composition, source, unit cell volume [Å³]
"H5C4BrN2O (P-1, Z = 2, 293 K, diffraction)", measured, 300
"CsNbF6 (R-3, hexagonal axes, 24 atoms per cell, diffraction)", measured, 437
"CuBiMg (cubic, F-43m, 12 atoms per cell)", measured, 246
"UIr3 (Cu3Au type, Pm-3m, Z = 1)", measured, 65